DFT results

1. PdCrO4 [#109]: HSE06 theoretical band gap 0.68 eV
2. (10-10) Y3Pd2Sn3 surface [#189], 19.6 Å thick: PBEsol theoretical band gap 0.00 eV
3. TaNbVN3 [#156]: WC theoretical band gap 0.00 eV
4. ordered Cd0.8Zn0.2O [#160]: AK13 theoretical band gap 0.98 eV [measured: Cd0.8Zn0.2O (alloy, Fm-3m): optical gap 2.52 eV (film, Optical gap)]
5. Fr3Sn2Br9 [#164]: r2SCAN+rVV10 theoretical band gap 0.00 eV
6. PdSe6I2 [P-1]: optB86b-vdW theoretical band gap 0.41 eV
7. Y2RuZnC [#123]: HSE06 theoretical band gap 0.00 eV
8. C3H4F3NO [#14]: HSE06 theoretical band gap 6.74 eV